Simulation summary

cubic K₂ReCl₆, +1.5% uniaxial strain parallel to [001]
functional: r²SCAN
remark: not the ground state
mean atomic volume: 26.7 Å³ per atom
experimental value: unstrained K2ReCl6 (Fm-3m): volume = 26.64 Å³/atom (diffraction)

Cd₄Al₂AsPN₈ [Pm]
functional: PET-OMat-S (machine-learned potential)
formation enthalpy: -0.27 eV atom⁻¹

Rb₂PtTe₂ [Immm], hole-type charge carriers
functional: r2SCAN + SOC
remark: The undoped crystal's own electrons and holes change the coefficient by 10 μV/K or more up to 10¹⁹ per cm³ at 900 K, and the second set's often at heavier doping and lower temperature too. Those values hang on the gap, and on giving electrons and holes the same relaxation time. r2SCAN usually makes a gap too narrow. HSE06 gives these bands a gap of 1.57 eV
thermopower S with 1e+18 carriers/cm³ at 600 K: 776 μV/K
thermopower S with 1e+19 carriers/cm³ at 600 K: 578 μV/K
thermopower S with 1e+20 carriers/cm³ at 600 K: 379 μV/K
thermopower S with 1e+21 carriers/cm³ at 600 K: 182 μV/K

C₁₀H₉BrO₂ [P-1]
functional: r2SCAN+rVV10
E(VB) − E(VB−1): 0.02 eV

Te₃SeO₁₂ [R-3]
functional: r2SCAN+rVV10
formation enthalpy: -0.82 eV atom⁻¹

Y3AlO6 [Cmc21]
functional: HSE06
calculated minimum vertical gap between the valence and conduction bands: 6.22 eV
calculated SOC-corrected band gap: 6.07 eV

ZnSnP₂ [P-4m2]
functional: r²SCAN
EFG Vzz (P): -6.96 ×10²¹ V/m²
P quadrupolar asymmetry parameter ηQ: 0.63

Sc₂InGa [P4/mmm]
functional: r²SCAN
formation enthalpy: -0.59 eV atom⁻¹